DFT results

At the PBEsol level, SiTe3 [P4/mmm] (remark: doubtful) shows a N(E) within ~0.2 eV of EF of 0.483 states/eV per atom and a mean carrier speed at the Fermi energy of 9.487 10⁵ m/s. According to PBEsol, Sn7Te [Fm-3m] has a N(E) within ~0.2 eV of EF of 0.639 states/eV per atom. According to r2SCAN, NbNi4P2 (001) [P4_2/mnm] (5.3 Å film) has a N(E) within ~0.2 eV of EF of 0.825 states/eV per atom. According to PBEsol, CoPd2 [I4/mmm] has a N(E) within ~0.2 eV of EF of 0.961 states/eV per atom, a mean carrier speed at the Fermi energy of 3.785 10⁵ m/s, a spin polarisation in the vicinity of the Fermi level of -66.96 %, a G_VRH of 90.17 GPa, a polycrystalline Young's modulus (Hill) of 236.3 GPa and an elastic constant C11 of 355.5 GPa. According to LDA, Cu4PdSn [C2] has a N(E) within ~0.2 eV of EF of 0.328 states/eV per atom. According to r²SCAN+D3(BJ), BaMgAu2Zn2 [P-3m1] (on the lattice of BaMgAu2Al2) has a N(E) within ~0.2 eV of EF of 0.516 states/eV per atom. According to LDA, ordered Zr0.5Ti0.5Se2 [P2/m] (-3% biaxial strain in the (001) plane) has a N(E) within ~0.2 eV of EF of 0.239 states/eV per atom, a strain energy of 12.87 meV per atom and a ⟨σ∥⟩ (tension positive) of -3.348 GPa. According to r²SCAN+rVV10, ordered ScSe0.5S0.5 (11-20) [R3m] (9.1 Å film) has a N(E) within ~0.2 eV of EF of 0.593 states/eV per atom. At the rMS-RPBEl level, CrMnPt6 [P4/mmm] shows a N(E) within ~0.2 eV of EF of 0.983 states/eV per atom, a spin polarisation in the vicinity of the Fermi level of 40.64 % and a maximum site-projected spin moment of 3.965 μ_B. According to PBEsol, MgAu2ZnSn [P3m1] (remark: doubtful) has a N(E) within ~0.2 eV of EF of 0.249 states/eV per atom. At the vdW-DF-cx level, Sn2GaSbS5 [R3m] shows a N(E) within ~0.2 eV of EF of 0.201 states/eV per atom. According to HSE06, AlCu [P6/mmm] (+2.4% uniaxial strain along [1-100]) has a N(E) within ~0.2 eV of EF of 0.253 states/eV per atom and an axial stress under uniaxial loading (tensile positive) of 2.892 GPa. At the PBEsol+D3(BJ) level, ordered Mg0.5Cd0.5S0.5Se0.5 (110) [P4/mmm] (13.6 Å film) shows a N(E) within ~0.2 eV of EF of 0.068 states/eV per atom. According to OFR2, ordered Zr0.5Ti0.5TaMo3 [Amm2] has a N(E) within ~0.2 eV of EF of 0.873 states/eV per atom. At the r2SCAN level, BaRhZn2 [R-3m] shows a N(E) within ~0.2 eV of EF of 0.478 states/eV per atom. At the PBEsol level, permingeatite (Cu3SbSe4) (+2% uniaxial strain along [001]) shows a N(E) within ~0.2 eV of EF of 0.336 states/eV per atom, a strain energy of 0.946 meV per atom and an axial stress under uniaxial loading (tensile positive) of 0.788 GPa. According to HSE06, SrMgGe4 [P6/mmm] (remark: doubtful) has a N(E) within ~0.2 eV of EF of 0.307 states/eV per atom. According to HSE06, ZnInSn [P4/nmm] (on the lattice of ZnInGa) has a N(E) within ~0.2 eV of EF of 0.328 states/eV per atom. According to N12-SX, ordered ScSi0.5Ge0.5 [Amm2] (+1.12% shear strain between [010] and [001]) has a N(E) within ~0.2 eV of EF of 0.367 states/eV per atom and a mean carrier speed at the Fermi energy of 6.203 10⁵ m/s. At the PBEsol level, Ba2PdAgC [P4/mmm] shows a N(E) within ~0.2 eV of EF of 0.511 states/eV per atom, a G_VRH of 24.37 GPa, a polycrystalline Young's modulus (Hill) of 63.46 GPa, an elastic constant C11 of 91.25 GPa, an elastic constant C12 of 20.26 GPa and an elastic constant C13 of 19.22 GPa. At the PBEsol level, GaSc2B2P4N [Imm2] shows a N(E) within ~0.2 eV of EF of 0.158 states/eV per atom. According to r²SCAN+SOC, Zr2N [I4_1/amd] (+3% biaxial strain in the (001) plane) has a N(E) within ~0.2 eV of EF of 0.488 states/eV per atom, a strain energy of 30.45 meV per atom and a ⟨σ∥⟩ (tension positive) of 9.141 GPa. According to HSEsol, Ga2Bi2Te5 [P-3m1] has a N(E) within ~0.2 eV of EF of 0.281 states/eV per atom. At the PBEsol level, TaCu [Pmmn] shows a N(E) within ~0.2 eV of EF of 0.472 states/eV per atom, a mean carrier speed at the Fermi energy of 4.286 10⁵ m/s, a G_VRH of 75.58 GPa, a polycrystalline Young's modulus (Hill) of 200.6 GPa, a free-carrier plasma energy averaged over all directions of 4.288 eV and a ρ × λ (directional average) of 13.58 10⁻¹⁶ Ω m². At the BLYP level, D019 Fe3Sn [P6_3/mmc] (+1% uniaxial strain along [1-100], other dimensions held) shows a N(E) within ~0.2 eV of EF of 0.619 states/eV per atom, a spin polarisation in the vicinity of the Fermi level of -10.26 % and a maximum site-projected spin moment of 2.401 μ_B. In the lab, unstrained Fe3Sn (P63/mmc) shows an ordered moment of 2.2 μB (for Fe, saturation magnetisation). At the r²SCAN+SOC level, Au2Ag2SnSb [R3m] shows a N(E) within ~0.2 eV of EF of 0.312 states/eV per atom. At the PBEsol+SOC level, Rh2Co3Ni [C2/m] (+2% uniaxial strain along [001]) shows a N(E) within ~0.2 eV of EF of 1.397 states/eV per atom, a maximum site-projected spin moment of 1.820 μ_B and a highest atom-resolved orbital moment mL in absolute value of 0.083 μ_B. At the LDA level, ZrAgZn4 [F-43m] shows a N(E) within ~0.2 eV of EF of 0.670 states/eV per atom. According to HISS, ordered Mg0.5Zn0.5Y [Fm-3m] has a N(E) within ~0.2 eV of EF of 0.726 states/eV per atom, a mean carrier speed at the Fermi energy of 3.699 10⁵ m/s, a G_VRH of 31.13 GPa, a polycrystalline Young's modulus (Hill) of 77.80 GPa, an elastic constant C11 of 71.80 GPa and an elastic constant C12 of 41.86 GPa. According to optB88-vdW, Mg3PtZn3Ge2 [P-62m] has a N(E) within ~0.2 eV of EF of 0.284 states/eV per atom. According to HSE06, Au4B [R-3m] (-2.4% biaxial strain in the (0001) plane) has a N(E) within ~0.2 eV of EF of 0.270 states/eV per atom. At the HSE06 level, gold shows a N(E) within ~0.2 eV of EF of 0.231 states/eV per atom and a mean carrier speed at the Fermi energy of 16.60 10⁵ m/s.